Computed values

* Co5Ge3 (space group Cmmm): PBEsol+DMFT γel 27.040 mJ/(mol K²)
* Na2Ni3(PO4)2(OH)2 (space group C2/m): r2SCAN+U phonon entropy Sph(50 K) 21 J/(mol K), phonon entropy Sph(100 K) 82 J/(mol K), phonon entropy Sph(200 K) 211 J/(mol K), phonon entropy Sph(298 K) 323 J/(mol K), phonon entropy Sph(600 K) 576 J/(mol K), phonon entropy Sph(1000 K) 790 J/(mol K)
* Y4PdS3 (space group Cmmm): r2SCAN ΔE_hull 42 meV per atom, atomization energy per atom 5.57 eV per atom, DOS at the Fermi level 0.43 per eV per atom, Sommerfeld parameter γ from the bare DOS at EF 8.16 mJ/(mol K²), density 5.27 g/cm3
* Am2O2(SO4) (space group C2/c): r2SCAN ΔE_hull 0.0 meV per atom, atomization energy per atom 5.33 eV per atom, DOS at the Fermi level 0.12 per eV per atom, Sommerfeld parameter γ from the bare DOS at EF 2.61 mJ/(mol K²), density 8.80 g/cm3, ΔEf with SOC -2.629 eV per atom
* trimanganese silicide (Mn3Si) (space group Pm-3n): PBEsol+DMFT γel 34.468 mJ/(mol K²); vs lab value: Mn3Si (Fm-3m): Sommerfeld coefficient 68.8 mJ/(mol K²) (roughly, at low temperatures, from the heat capacity, on a polycrystal)
* Mg2TaPd9 (space group P4/mmm): r2SCAN ΔE_hull 20 meV per atom, atomization energy per atom 4.53 eV per atom, DOS at the Fermi level 0.64 per eV per atom, Sommerfeld parameter γ from the bare DOS at EF 18.0 mJ/(mol K²), density 10.8 g/cm3, ΔEf with SOC -0.507 eV per atom
* HfTaMo2 (space group P4/mmm): r2SCAN ΔE_hull 95 meV per atom, atomization energy per atom 6.46 eV per atom, DOS at the Fermi level 1.23 per eV per atom, Sommerfeld parameter γ from the bare DOS at EF 11.60 mJ/(mol K²), density 13.17 g/cm3, ΔEf with SOC -0.073 eV per atom
* MgHfNb2N4 (space group P2/m): r2SCAN ΔE_hull 100 meV per atom, atomization energy per atom 6.43 eV per atom, DOS at the Fermi level 0.34 per eV per atom, Sommerfeld parameter γ from the bare DOS at EF 6.40 mJ/(mol K²), density 8.58 g/cm3, ΔEf with SOC -1.421 eV per atom
* As37Ge24Se39 glass: r2SCAN+rVV10 (remark: a learned potential made the glass) vibrational entropy at 300 K 4.65 k_B per atom, energy of zero-point motion 28.5 meV per atom
* cubic mercuric fluoride (HgF2): PBEsol mean coefficient of linear thermal expansion at T = 300 K 21.56 ppm/K, Grüneisen parameter at 300 K 2.469, heat capacity at constant pressure (300 K) 72.45 J/(mol K), S_298.15 100.26 J/(mol K)
* Na2BO2(OH) (space group Pnma): r2SCAN phonon entropy Sph(50 K) 7.7 J/(mol K), phonon entropy Sph(100 K) 32.2 J/(mol K), phonon entropy Sph(200 K) 82.6 J/(mol K), phonon entropy Sph(298 K) 122.5 J/(mol K), phonon entropy Sph(600 K) 210.0 J/(mol K), phonon entropy Sph(1000 K) 286.3 J/(mol K)
* MgInGaTe4 (space group I-4): r2SCAN, harmonic ratio of the frequencies just above and just below the lowest phonon gap in r2SCAN (1 for a gapless spectrum) 1.12, zero-point energy (r2SCAN) 23.6 meV per atom, harmonic vibrational entropy at 298 K from r2SCAN 296.8 J/(mol K)